First-principles data

Crystal	Symmetry	Case	measured	Method	Remark	Highest Γ-point phonon frequency [1/cm]
ZrNiCuAl	P-6m2	-	-	PBEsol	without LO-TO splitting	342
Sn2Zn3O5	R3m, no. 160	-	-	SevenNet-0 (machine-learned potential)	without LO-TO splitting	501
Mn3GaVSe8	R3m, no. 160	-	-	r2SCAN	without LO-TO splitting	269
In5Ga2As7	R3m, no. 160	-	-	PET-OMAD-S (machine-learned potential)	without LO-TO splitting	250
cubic BaTiO3	-	-	BaTiO3 (P4mm): highest zone-centre phonon = 519 cm⁻¹ (polycrystal, Raman)	r2SCAN	has imaginary modes; without LO-TO splitting	473
TaRu3	P-6m2	-	-	r2SCAN	without LO-TO splitting	245
Zr4AuCu	Cmmm, no. 65	-	-	r2SCAN	without LO-TO splitting	214
BeHg4Se5	I-4	-	-	PET-OMat-S (machine-learned potential)	without LO-TO splitting	421
AlBiSe	P21/m, no. 11	-2.4% uniaxial strain along [010]	-	LDA	without LO-TO splitting	394
orthorhombic Sr2SiO4	-	-	-	r2SCAN	has imaginary modes; without LO-TO splitting	978
ZrTa2C3	Immm, no. 71	-	-	r2SCAN	without LO-TO splitting	635
SrLa2Ta2N6	I4/mmm, no. 139	-	-	r2SCAN	without LO-TO splitting	792